Simulation summary

triclinic Ba7Cu24ZnO32 (space group P1)
functional: r²SCAN+U
maximum atomic magnetic moment μ_max: 0.63 μ_B
μ0M: 0.00 T
energy of the lowest non-ferromagnetic order relative to the ferromagnetic state: -123 meV per magnetic atom

monoclinic HgGeSe (space group P21/m)
functional: r²SCAN+rVV10
bulk modulus K: 29 GPa

BeSe, As substituting for Se in a sheet, 5.56% As
functional: vdW-DF-cx
remark: doubtful
WF: 5.58 eV

monoclinic Cs2SnSeS2 (space group C2/m)
functional: r²SCAN+rVV10
distance to the convex hull: 0.0 meV/atom
cohesive energy per atom: 3.46 eV atom⁻¹
D_calc: 3.98 g cm⁻³
formation energy per atom including spin-orbit coupling: -1.147 eV atom⁻¹

Ag5FCl4 (space group I4/mmm), -1.2% biaxial strain in the (001) plane
functional: GFN1-xTB (tight binding)
mean atomic volume: 21.6 Å³ per atom

hexagonal ZrNiAuAl (space group P-6m2)
functional: r²SCAN
density of states at the Fermi level: 0.52 per eV per atom

Mn2HfGe4O12 (space group P4/nbm)
functional: r²SCAN+U
ΔHf: -2.29 eV atom⁻¹

cubic ordered Ga0.25Al0.75N (space group P-43m), +1.5% biaxial (111) strain at constant perpendicular cell length
functional: r²SCAN-L
calculated band gap: 3.46 eV
measured: Ga0.25Al0.75N (alloy, wurtzite, P63mc): band gap = 5.25 eV (film, 300 K, deep-UV photoluminescence)

InOCl (space group Pmmn)
functional: HSE
calculated band gap: 4.01 eV

tetragonal MoFe3 (space group P4/mmm)
functional: r²SCAN
density of states at the Fermi level: 0.56 per eV per atom

orthorhombic Ba3SnO (space group Imma), holes in the valence band
functional: r²SCAN + SOC
remark: The undoped crystal's own electrons and holes change the coefficient by 10 μV/K or more up to 10¹⁹ per cm³ at 300 K, up to 10²⁰ at 600 K and up to 10²⁰ at 900 K, and the second set's often at heavier doping and lower temperature too. Those values hang on the gap, and on giving electrons and holes the same relaxation time. r2SCAN can close a real gap
Seebeck coefficient S at T = 900 K and doping concentration 1e+18 cm⁻³: 27 μV/K
Seebeck coefficient S at T = 900 K and doping concentration 1e+19 cm⁻³: 37 μV/K
Seebeck coefficient S at T = 900 K and doping concentration 1e+20 cm⁻³: 102 μV/K
Seebeck coefficient S at T = 900 K and doping concentration 1e+21 cm⁻³: 100 μV/K

a-Al2O3-Y2O3-HfO2 (29.1 mol% HfO2 and 17.9 mol% Y2O3, balance Al2O3)
functional: r²SCAN+rVV10
remark: a learned potential made the glass
mean Born charge of Al: 2.81 e
mean Born charge of Hf: 4.59 e
mean Born charge of O: -2.09 e
mean Born charge of Y: 3.71 e

tetragonal Zr2ON2 (space group I4/mmm)
functional: r²SCAN
lattice vibrational free energy at 50 K: 70 meV/atom
lattice vibrational free energy at 100 K: 68 meV/atom
lattice vibrational free energy at 200 K: 60 meV/atom
lattice vibrational free energy at 298 K: 44 meV/atom
lattice vibrational free energy at 600 K: -40 meV/atom
lattice vibrational free energy at 1000 K: -207 meV/atom

rhombohedral Ba3YAl8 (space group R3m)
functional: r²SCAN
calculated band gap: 0.00 eV

LaAuAsO (space group P4/nmm)
functional: r²SCAN
ε2^inter(3 eV): 14
ε2^inter(5 eV): 5.9

orthorhombic In16OsMo7O48 (space group Cmmm)
functional: r²SCANh
maximum atomic magnetic moment μ_max: 0.91 μ_B
μ0M: 0.03 T